{"compound": "amorphous Si95Mg5 oxynitride with 13% N", "method": "r2SCAN+rVV10", "remark": "a learned potential made the glass; the cells have voids", "density [g/cm³]": 2.44}
{"compound": "Eu2Os2B2C", "space_group": "C2/m", "method": "r2SCAN", "net magnetic moment [μB per atom]": 0.00}
{"compound": "Sr2Au4GeSi3", "space_group": "P-4m2", "method": "r2SCAN", "calculated band gap [eV]": 0.00}
{"compound": "TlInSn2Bi2", "space_group": "Pm", "system": "1 + 1 superlattice", "method": "LDA", "remark": "doubtful", "density of states within about 0.4 eV of the Fermi level [states/eV per atom]": 0.463}
{"compound": "Ca3Ni2Zn4", "space_group": "C2/m", "method": "r2SCAN", "interband ε2 (0.5 eV)": 79, "interband ε2 (0.75 eV)": 45, "interband ε2 (1 eV)": 30, "interband ε2 (1.25 eV)": 26, "interband ε2 (1.5 eV)": 19, "interband ε2 (2 eV)": 14}
{"compound": "ScZn2", "space_group": "P63/mmc", "method": "r2SCAN", "net magnetic moment [μB per atom]": 0.00}
{"compound": "tetragonal SrHfO3", "space_group": "I4/mcm", "lab value": "SrHfO3 (Pnma): band gap = 6.1 eV (film, spectroscopic ellipsometry)", "method": "MS0", "calculated smallest direct gap [eV]": 4.565}
{"compound": "Bi2NiMnO6", "space_group": "C2/c", "method": "r2SCAN+U", "shear modulus [GPa]": 71.1, "Young's modulus [GPa]": 182, "Poisson ratio": 0.28, "density [g/cm³]": 8.87, "hydrostatic bulk modulus [GPa]": 135, "universal anisotropy index": 0.10}
{"compound": "MnCu3Al2", "space_group": "P4/mmm", "method": "MACE-MPA-0 (machine-learned potential)", "remark": "not the ground state", "shear modulus (Hill average) [GPa]": 33.24, "Young's modulus (Hill average) [GPa]": 91.67, "elastic constant C11 [GPa]": 131.0, "elastic constant C12 [GPa]": 124.2, "elastic constant C13 [GPa]": 119.1, "elastic constant C33 [GPa]": 152.5}
{"compound": "Ba2YFeO6", "space_group": "Fm-3m", "system": "at 600 K", "method": "r2SCAN+U", "median free path (heat carriers) [nm]": 15, "median speed (heat carriers) [km/s]": 2.9, "median lifetime (heat carriers) [ps]": 5.0}
{"compound": "Sr5Bi2O2(001) surface", "space_group": "P4/mmm", "system": "terminated by a half layer of Bi, with 2 Sr beneath, from the bulk band edges", "method": "r2SCAN+rVV10", "surface electron affinity [eV]": 4.45}
{"compound": "m-zirconia", "system": "H_i-Mg_Zr", "method": "r2SCAN", "binding energy (positive if they attract) (Mg_Zr(-2) + H_i(+1) → Mg_Zr–H_i(-1)) [eV]": 0.93, "binding energy (positive if they attract) (Mg_Zr(-2) + H_i(-1) → Mg_Zr–H_i(-3)) [eV]": -0.20}
{"compound": "CaPt2Zn5", "space_group": "Immm", "method": "r2SCAN", "nearest neighbours (Pt–Zn) [Å]": 2.49, "nearest neighbours (Ca–Pt) [Å]": 3.09}
{"compound": "SrPdPt2O6", "space_group": "Cmmm", "system": "at 600 K", "method": "r2SCAN", "median free path (heat carriers) [nm]": 67, "median speed (heat carriers) [km/s]": 2.8, "median lifetime (heat carriers) [ps]": 19}
{"compound": "γ-lithium thiophosphate", "system": "electrons as charge carriers", "method": "r2SCAN + SOC", "Seebeck coefficient at 300 K (doping 1e+18 per cm³) [μV/K]": -594, "Seebeck coefficient at 300 K (doping 1e+19 per cm³) [μV/K]": -396, "Seebeck coefficient at 300 K (doping 1e+20 per cm³) [μV/K]": -210, "Seebeck coefficient at 300 K (doping 1e+21 per cm³) [μV/K]": -65}
{"compound": "cubic AgI(110)/tetragonal InGaSb2(112) [zincblende (110)] junction, coincidence cell 2", "method": "r2SCAN+rVV10 with HSE06 band edges", "remark": "not checked against measurements", "valence offset (film less substrate) [eV]": -1.23, "conduction offset (film less substrate) [eV]": 0.93}
{"compound": "cubic TiCoSb(110) on tetragonal CuGaS2(110)", "method": "r2SCAN+rVV10", "work of separation [J/m²]": 1.61, "shortest distance across [Å]": 2.28, "interface dipole [eV]": -0.904}
{"compound": "V3CrRu4", "space_group": "Pmmm", "method": "r2SCAN", "interband ε2 (3 eV)": 33, "interband ε2 (5 eV)": 12}
{"compound": "In3AuAl3Ge2", "space_group": "P-62m", "system": "-2.4% biaxial strain in the (10-10) plane", "method": "HSE06", "remark": "doubtful", "energy relative to the unstrained cell [meV/atom]": 6.299}
{"compound": "ScVCl6", "space_group": "C2/c", "method": "HSE06", "calculated band gap [eV]": 2.91}
{"compound": "VO", "space_group": "Pmmn", "system": "at 600 K", "method": "r2SCAN+U", "frequency below which heat is carried (50%) [cm-1]": 135, "frequency below which heat is carried (90%) [cm-1]": 244}
{"compound": "Li3Ba2TaN4(001) surface", "space_group": "C2/c", "system": "thickness t = 9.6 Å", "method": "HSE06", "surface electron affinity [eV]": 0.82}
{"compound": "BeMg3SeTe2S", "space_group": "Cm", "method": "LDA", "remark": "doubtful", "hole mass (harmonic mean over directions) [m_e]": 0.582}
{"compound": "Ca2ZnAl", "space_group": "P4/mmm", "method": "r2SCAN", "nearest neighbours (Ca–Al) [Å]": 3.20, "nearest neighbours (Ca–Zn) [Å]": 3.20}